[r2SCAN and HSE06] calcium ruthenium oxide (Ca4Ru6O19) (I23, no. 197): high-frequency dielectric constant = 7.46, lattice contribution to the static dielectric constant = 17.0, refraction index = 2.73, birefringence = 0.000, reflectance R (hν < Eg) = 0.215, electronic polarizability αe = 60.9 Å³ per formula unit
[r²SCAN] Hf4In5Al2 (P2/m): maximum ρλ over the transport axes = 48.0 ×10⁻¹⁶ Ω m²
[r2SCAN+rVV10] strontium silicide (SrSi2) (Pnma, no. 62): V/N = 25.5 Å³ per atom; vs experiment: SrSi2 (P4332): volume 23.26 Å³/atom (diffraction)
[r2SCAN+rVV10] Cs6OCl4 (R-3c, no. 167): V/N = 37.4 Å³ per atom; vs experiment: volume 38.18 Å³/atom (diffraction)